First-principles data

| crystal | symmetry | case | measured | method | result |
|---|---|---|---|---|---|
| Ba2CoNaN | P4/mmm | - | - | DFT-PBEsol | C33 205.4 GPa; C44 18.85 GPa; Poisson's ratio (Voigt–Reuss–Hill average) 0.273; longitudinal sound velocity vl (polycrystalline) 3.971 km s⁻¹; shear sound speed (polycrystalline) 2.220 km s⁻¹; θD from elastic constants 254.5 K |
| MnNi2Ga3 | P4/mmm | on the lattice of MnNi2Al3 | - | DFT-r2SCAN | C33 170.6 GPa; C44 95.98 GPa; maximum spin magnetic moment on a single atom 3.332 μ_B; Poisson's ratio (Voigt–Reuss–Hill average) 0.342; longitudinal sound velocity vl (polycrystalline) 5.008 km s⁻¹; shear sound speed (polycrystalline) 2.451 km s⁻¹ |
| CsLiTe | P-6m2 | - | - | PBEsol+D3(BJ) | C33 36.92 GPa; C44 14.29 GPa; Poisson's ratio (Voigt–Reuss–Hill average) 0.240; longitudinal sound velocity vl (polycrystalline) 3.044 km s⁻¹; shear sound speed (polycrystalline) 1.779 km s⁻¹; θD from elastic constants 181.4 K |
| rock salt ZrC | - | - | C44 159.3 GPa (single crystal, 298 K, carbon-deficient, ZrC0.89 to ZrC0.94) | vdW-DF3-opt2 | C33 488 GPa; C44 153 GPa; C66 153 GPa |
| fluorapatite (Ca5(PO4)3F) | - | - | C33 177 GPa (fluorapatite, 298 K), C44 42.51 GPa (fluorapatite, single crystal, 298 K, natural Durango crystal, adiabatic, ultrasonic pulse superposition), C66 50.87 GPa (fluorapatite, single crystal, 298 K, natural Durango crystal, adiabatic, ultrasonic pulse superposition) | MS2 | C33 186 GPa; C44 35.6 GPa; C66 51.2 GPa |
| Y3NiAg2 | P4/mmm | - | - | DFT-PBEsol | C33 116.9 GPa; C44 31.73 GPa; Poisson's ratio (Voigt–Reuss–Hill average) 0.331; longitudinal sound velocity vl (polycrystalline) 4.172 km s⁻¹; shear sound speed (polycrystalline) 2.096 km s⁻¹; θD from elastic constants 251.8 K |
| Ca(OH)2 | P-3m1 | - | C33 33.6 GPa (single crystal, Brillouin scattering), C44 12 GPa (portlandite, single crystal, Brillouin spectroscopy), C66 35 GPa (portlandite, single crystal, Brillouin spectroscopy) | revPBE | C33 5.3 GPa; C44 4.2 GPa; C66 29.5 GPa |
| AlSb | - | - | C44 41.5 GPa (single crystal, 298 K, adiabatic) | r2SCAN+D3 | C33 88.0 GPa; C44 41.9 GPa; C66 41.9 GPa |
| WPtAg | P4/nmm | - | - | DFT-PBEsol | C33 290.8 GPa; C44 72.60 GPa; Poisson's ratio (Voigt–Reuss–Hill average) 0.334; longitudinal sound velocity vl (polycrystalline) 4.321 km s⁻¹; shear sound speed (polycrystalline) 2.155 km s⁻¹; θD from elastic constants 287.7 K |
| ReB4 | P63/mmc | - | - | vdW-DF-cx | C33 1012 GPa; C44 176 GPa; C66 220 GPa |
| Sr4PBiO | I4mm | - | - | DFT-HSE06 | C33 78.38 GPa; C44 26.90 GPa; Poisson's ratio (Voigt–Reuss–Hill average) 0.224; longitudinal sound velocity vl (polycrystalline) 4.104 km s⁻¹; shear sound speed (polycrystalline) 2.449 km s⁻¹; θD from elastic constants 261.6 K |
| In2Ga2N3As | P3m1 | - | - | DFT-PBEsol | C33 216.5 GPa; C44 36.03 GPa; Poisson's ratio (Voigt–Reuss–Hill average) 0.324; longitudinal sound velocity vl (polycrystalline) 5.289 km s⁻¹; shear sound speed (polycrystalline) 2.701 km s⁻¹; θD from elastic constants 357.7 K |
| rock-salt KCl | Fm-3m | - | C44 6.3 GPa (300 K) | SCAN | C33 51.6 GPa; C44 7.0 GPa; C66 7.0 GPa |
| magnesite (MgCO3) | R-3c | - | C33 153.7 GPa (Brillouin spectroscopy), C44 54.8 GPa (ultrasonic), C66 93 GPa (Brillouin scattering) | BEEF-vdW | C33 139 GPa; C44 48.7 GPa; C66 84.0 GPa |
| cubic SrF2 | - | - | - | LAK | C33 132 GPa |
| Na2CaGeCl6 | R3 | - | - | vdW-DF-C09 | C33 38.88 GPa; C44 10.05 GPa; Poisson's ratio (Voigt–Reuss–Hill average) 0.386; longitudinal sound velocity vl (polycrystalline) 4.304 km s⁻¹; shear sound speed (polycrystalline) 1.852 km s⁻¹; θD from elastic constants 213.3 K |